Compound; Space group; System; Theory; Remark; Result; lab value
Li2HfF6; P-31m; at 6 GPa; r²SCAN; -; "a-axis lattice constant 4.806 Å; lattice parameter c 4.539 Å; calculated density 5.604 g cm⁻³; average nearest-neighbour interatomic distance 1.943 Å; shortest F–X distance (X in the first shell) 1.936 Å; maximum distance from F to its first-shell neighbors 1.997 Å"; Li2HfF6 (P-31m) at ambient pressure: a = 4.975, c = 4.645 Å (diffraction structure determination)
RbFeO2 (rubidium ferrite); Pna21; -; r²SCAN; -; cell volume per atom 17.1 Å3/atom; RbFeO2 (Pbca): volume 16.86 Å³/atom (298 K, diffraction)
BaGa4Se7; Pc; -; r2SCAN+rVV10; -; "electron mass 3° off the a-axis 0.15 m_e; electron effective mass along the b axis 0.28 m_e; electron effective mass at 3° from the normal to the ab plane 0.37 m_e"; -
C3CrMoY2; Cm; -; r²SCAN; -; "modulus of elasticity in shear 75.5 GPa; Young's modulus 194 GPa; Poisson's ratio (μ) 0.29; calculated density 6.02 g cm⁻³; bulk modulus of elasticity 149 GPa; universal elastic anisotropy index 0.43"; -
K2Zn3O4; C2/c; -; r²SCAN; -; "modulus of elasticity in shear 30 GPa; Young's modulus 77 GPa"; -
Ca2Rh4Sn3Sb; P-4m2; -; r²SCAN; -; "nearest-neighbour Rh–Sn distance 2.60 Å; nearest-neighbour Rh–Sb distance 2.62 Å; nearest-neighbour Ca–Sn distance 3.40 Å"; -
Ga6InZn2; P4/mmm; -; r²SCAN; -; cell volume per atom 18.4 Å3/atom; -
Hf4ZrN6; Cmcm; -; r²SCAN; -; "elastic modulus c11 539 GPa; elastic modulus c12 152 GPa; elastic modulus c13 141 GPa; elastic modulus c22 468 GPa; elastic modulus c23 137 GPa; elastic modulus c33 352 GPa"; -
Mn2NbSn; Fm-3m; double counting: fixed, bands: r2scan, kelvin: 600; r2SCAN+DMFT at 600 K with a fixed double counting, paramagnetic; -; "DMFT gap in the paramagnetic phase 0.0 eV; largest screened local moment along one axis from paramagnetic DMFT 0.96 μB; maximum instantaneous local moment along a single axis (DMFT) 2.20 μB"; -
K2SnGeTe4; Fmm2; -; r²SCAN; -; lowest optical-branch frequency at the BZ center (negative for an imaginary mode) 16.48 cm^-1; -
Au2KRbS2; Amm2; -; HSE06; -; calculated bandgap energy 2.91 eV; -
BiHfSbZr; P-6m2; -; r2SCAN+rVV10; -; cell volume per atom 25.1 Å3/atom; -
Hf3Sn3Ti2; P63/mcm; -; r²SCAN; -; "mean Bader basin volume V_Bader of Hf 18.6 Å3; mean Bader basin volume V_Bader of Ti 12.3 Å3; mean Bader basin volume V_Bader of Sn 27.6 Å3"; -
laurionite-type barium hydroxychloride; -; -; r²SCAN; -; "phonon free energy Fph(50 K) 100 meV per atom; phonon free energy Fph(100 K) 96 meV per atom; phonon free energy Fph(200 K) 79 meV per atom; phonon free energy Fph(298 K) 54 meV per atom; phonon free energy Fph(600 K) -59 meV per atom; phonon free energy Fph(1000 K) -262 meV per atom"; -
K2BiNpS4; P2/m; -; r2SCAN+rVV10; -; "electron effective mass mn* (density of states) 0.85 m_e; conduction-band effective DOS at room temperature 2e+19 cm⁻³; energy distance to the next-lowest conduction band with the same spin orientation 0.02 eV; hole effective mass 12 m_e; valence-band density-of-states effective mass 9.6 m_e; NV (300 K) 7.5e+20 cm⁻³"; -
Ca3Y3N5; P-1; -; r²SCAN; -; "elastic modulus c44 64.9 GPa; elastic modulus c55 58.6 GPa; elastic modulus c66 57.9 GPa; elastic modulus c14 -6.9 GPa; elastic modulus c15 1.3 GPa; elastic modulus c16 -5.6 GPa"; -
monolayer α-In2Se3 (octahedral In down) on PdTe2; -; -; r2SCAN+rVV10; -; "unrelaxed interfacial cleavage energy 0.335 J m-2; interlayer spacing at the contact 3.03 Å; contact work function 4.777 eV; vacuum level shift on adding the 2D layer -0.925 eV"; -
CuNiZn2; P4/mmm; -; r²SCAN; -; "Vzz(Ni) 1.89 ×10²¹ V/m²; EFG asymmetry (Ni) 0.00; magnitude of the Ni quadrupole coupling constant 7.39 MHz; highest nuclear quadrupole resonance frequency of nickel 3.69 MHz; Vzz(Cu) 1.72 ×10²¹ V/m²; EFG asymmetry (Cu) 0.00"; -
Ba2Cu2IrO6; R-3m; (0001) surface plane, outermost layer Ba, subsurface CuO3; r²SCAN; -; μ_loc (topmost Ir atoms) 0.72 μB; -
CrInS3; P21/m; -; r2SCAN+rVV10; -; "magnitude of the Cr quadrupole coupling constant 2.46 MHz; highest nuclear quadrupole resonance frequency of chromium 1.40 MHz"; -
InSr4Zn3; I4/mmm; -; r²SCAN; -; "450 nm reflectance 65 %; 550 nm reflectance 62 %; 633 nm reflectance 61 %; 650 nm reflectance 61 %"; -
NTaTi; P3m1; (01-13) surface plane; r²SCAN; -; γ_surf 2.99 J m-2; -
Ge2SbS3; P21/m; at 600 K; r2SCAN+rVV10; "metallic, and in good metals electrons carry most of the heat; the lattice part leaves out scattering by electrons, so may be too high"; "lattice thermal conductivity (kL) 1.1 W/(m K); κ_lat without phonon-isotope scattering 1.1 W/(m K); phonon thermal conductivity κph in grains of size 100 nm 0.97 W/(m K); thermal diffusivity of the lattice 0.62 mm²/s; CV per unit volume 1.73 MJ/(m³ K); anharmonic phonon line width in % of frequency (heat-capacity-weighted average) 7.2"; -
LaMg16Al12; I-43m; -; r²SCAN; -; "interband ε2 at 0.5 eV 146; interband ε2 at 0.75 eV 78; interband ε2 at 1 eV 62; interband ε2 at 1.25 eV 68; interband ε2 at 1.5 eV 56; interband ε2 at 2 eV 26"; -